Simulation summary

PBEsol predicts that Pt (Fm-3m) (+0.5% biaxial strain in the (110) plane) has a mean atomic volume of 15.1 Å^3/atom. In the lab, unstrained Pt (Fm-3m) shows a volume of 15.08 Å³/atom (diffraction).
PBEsol gives Ruddlesden-Popper Ba2SnO4 (I4/mmm) a mean atomic volume of 16.2 Å^3/atom. When it is measured, the volume is 16.17 Å³/atom (diffraction).
r2SCAN+rVV10 predicts that glassy SiBAlON (28.8 at.% Si, 4 at.% B, 3.6 at.% Al, 52.8 at.% O and 10.8 at.% N) (remark: a learned potential made the glass) has a mass density of 2.369 g/cm^3, a Young's modulus E of 88.378 GPa, an avg. CN of cations of 3.866, a bond length averaged over all bonds of 1.635 Å and an E_form of -2.547 eV atom⁻¹.
GW (G₀W₀@r2SCAN) gives Ag3AsS4 (Pmn21) a QP weight at the VBM of 0.74 and a Z_CBM of 0.77.